Calculated properties

Experiment gives Sc2S3 (Fddd) an optical gap of 2.53 eV (at an unstated temperature, by diffuse reflectance, on a powder). At the HSE06 level, orthorhombic Sc2S3 in Fddd shows a theoretical maximum gap around the Fermi energy of 1.993 eV and a theoretical energy gap between occupied and unoccupied states of 1.993 eV.
According to r2SCAN, tetragonal TiPd5P in P4/mmm (remark: metallic, and in good metals electrons carry most of the heat) has a B/G ratio of 3.03, a longitudinal sound velocity of 5.26 km/s, a sound velocity vT (shear mode) of 2.52 km/s, an average sound velocity of 2.83 km/s, a Debye temperature (ΘD) of 342 K and a theoretical minimum κL of 0.94 W m-1 K-1.